First-principles data

Calculations on Mn3Si in Fm-3m (-3.6% uniaxial strain along [001]) with AM05 yield a volume of 10.6 Å³ per atom. As measured, unstrained Mn3Si (Fm-3m) has a volume of 11.67 Å³/atom (diffraction).
Calculations on Ga3Cu8La3 in C2/m, #12 with r²SCAN yield a mean Bader charge (La) of 1.46 e, a mean Bader charge (Cu) of -0.45 e and a mean Bader charge (Ga) of -0.25 e.
Calculations on In9Zn2Sr3 in Immm, #71 with r²SCAN yield an interband ε2 (0.5 eV) of 99, an interband ε2 (0.75 eV) of 56, an interband ε2 (1 eV) of 40, an interband ε2 (1.25 eV) of 35, an interband ε2 (1.5 eV) of 30 and an interband ε2 (2 eV) of 25.
With TM, we obtain for BeMnO2 in I-42d (remark: not the ground state) a net moment of 1.25 μB per atom.
With r²SCAN+rVV10, we obtain for C13H10BrNO in P2_1, #4 a field gradient Vzz (O) of 13.3 ×10²¹ V/m², a field gradient's asymmetry (O) of 0.45, a quadrupole coupling size (O) of 8.22 MHz, a highest NQR line (O) of 2.38 MHz, a field gradient Vzz (N) of -7.61 ×10²¹ V/m² and a field gradient's asymmetry (N) of 0.07.
With HSE06, we obtain for Mn2PdI6 in P-31m a calculated band gap of 1.58 eV.
With r²SCAN, we obtain for Zn6AgFe in P4/mmm, #123 a log moment slope with log volume of 0.82 and a hydrostatic bulk modulus of 108 GPa.
Calculations on TaNbS8 in P422 with GGA-PBEsol yield a density of states within about 0.2 eV of the Fermi level of 0.221 states/eV per atom.
With GGA-PBEsol, we obtain for MoLi2NaO4 in I-4, #82 an onset of strong absorption (10 per μm) of 4.470 eV, a reflectance at 589 nm of 10.01 %, a refractive index at 589 nm of 1.923, an extinction coefficient at 589 nm of 0.059, a refractive index at 193 nm of 2.296 and an extinction coefficient at 193 nm of 0.761.
With HSE06, we obtain for the vacancy–hydrogen complex (V_Si–H_i) in Si (silicon) (remark: shallow levels aren't counted) a highest stable charge of 1 e and a lowest stable charge of -1 e.
With MGGAC, we obtain for InZnHf2 in P4/mmm, #123 a density of states within about 0.2 eV of the Fermi level of 0.801 states/eV per atom and a mean Fermi velocity of 3.243 10⁵ m/s.
Calculations on AgAuSc in I4mm, #107 (+2% uniaxial strain along [110]) with HSE06 yield a lowest optical phonon at the zone centre (negative if imaginary) of 99.05 cm⁻¹.
With r²SCAN, we obtain for LaCoHf2N4 in Cmcm an electrons per atom (filled shells, La 5d) of 1.5, a band centre from the Fermi level (filled shells, La 5d) of -3.91 eV, an electrons per atom (filled shells, La 4f) of 0.3, a band centre from the Fermi level (filled shells, La 4f) of -2.69 eV, an electrons per atom (filled shells, Co 3d) of 7.4 and a band centre from the Fermi level (filled shells, Co 3d) of -2.86 eV.
Calculations on AcSr2NaTe2Se2 in P2/m, #10 with GGA-PBEsol yield a volume of 32.6 Å³ per atom.
With r²SCAN, we obtain for β-NaFeO2-type lithium gallium sulfide a spontaneous polarisation of 61.1 μC/cm², a switching barrier upper bound of 146 meV/atom, a polar well depth upper bound of 146 meV/atom, an ideal switching field upper bound of 37.0 MV/cm and a non-polar reference's energy above the crystal of 146 meV/atom.
With dielectric-dependent PBE0, we obtain for Al0.9Ta0.1O1.6 on top of InAs (remark: a learned potential made the glass; this method failed its lab check) a calculated insulator gap of 7.155 eV.
With r²SCAN+rVV10, we obtain for a-(SiO2)0.59(Al2O3)0.102(B2O3)0.102(CaO)0.205 (remark: a learned potential made the glass) an electronic dielectric constant of 2.43 and a static dielectric constant of 6.36.
Calculations on CsIO3 (cesium iodate) in R3m, #160 with mBJ yield a calculated smallest direct gap of 4.235 eV. As measured, it has a band gap of 4.2 eV (powder).
With MACE-MPA-0 (machine-learned potential), we obtain for InIr2Nb2 in P4/mbm, #127 (remark: without LO-TO splitting) a top optical phonon of 212 cm⁻¹.
With G0W0 with spin-orbit coupling, we obtain for ThTe2O6 in Pbcn, #60 a calculated band gap of 4.46 eV.
With r²SCAN-L, we obtain for PbGeP2 in I-42d, #122 an energy of formation of 0.06 eV per atom.
Calculations on Li9NSe3 in Pm-3m, #221 (on the lattice of Li9NS3) with TASK yield a calculated band gap of 3.43 eV.
With HSE06, we obtain for Ti2CaSrGe2O10 in P2_1, #4 a calculated least direct gap of 4.65 eV and a calculated band gap with spin-orbit coupling of 4.52 eV.
With HSE06, we obtain for Sn2PuNaTe4 in P2/m, #10 a calculated least direct gap of 1.13 eV.
Calculations on N on O's site in ZnInGaO4 in R3m (site 3a at 0 0 0.1) with r²SCAN with HSE06 band edges yield a transition level above valence band (+1/0) of 0.51 eV, a transition level below conduction band (+1/0) of 2.50 eV, a transition level above valence band (0/-1) of 2.38 eV and a transition level below conduction band (0/-1) of 0.63 eV.
With r²SCAN+rVV10, we obtain for tetragonal Ta2Si(211) deposited on zinc-blende ZnTe(100) a shortest distance across of 2.53 Å and an interface dipole of -1.39 eV.
With r²SCAN+U, we obtain for AlFeMgO4 in Imma, #74 an electron density of states mass of 20 m_e, an effective density of conduction states at 300 K of 2.2e+21 per cm³, a distance to the next conduction band of its spin of 0.00 eV, a hole mass of 1.8 m_e, a hole density of states mass of 4.3 m_e and an effective density of valence states at 300 K of 2.2e+20 per cm³.
With r²SCAN, we obtain for a Ta3Pt gate electrode on HfSiO4 (remark: a learned potential made the glass) a work function of the parted electrode of 4.137 eV and a unrelaxed work of separation of 1.915 J/m².
Calculations on CrBrCl2 in C2/m, #12 with r²SCAN+U+rVV10 shifted to the HSE06 gap yield an onset of direct absorption at 1 per μm of 3.57 eV, a calculated onset above band gap of 0.26 eV, an onset of direct absorption at 10 per μm of 3.78 eV, a direct absorption at 589 nm of 0.00 per μm and an efficiency of an ideal solar cell 0.5 μm thick by direct absorption of 1.0 %.
Calculations on Rh2CeSi in Cmcm, #63 with r²SCAN yield a colour CIELAB (L*) of 78, a colour CIELAB (a*) of 0.00, a colour CIELAB (b*) of -1 and a colour CIELAB (C*) of 1.
Calculations on Zn2CdGe3As2P4 in Fdd2, #43 with HSE06 yield a calculated band gap of 1.54 eV.
Calculations on Fe_i migration in HfZrO4 (HZO) (ordered ferroelectric, q=0, unpaired electrons: 2) with r²SCAN (remark: this method missed its lab check) yield a migration barrier (along [1 0 0]) of 1.71 eV.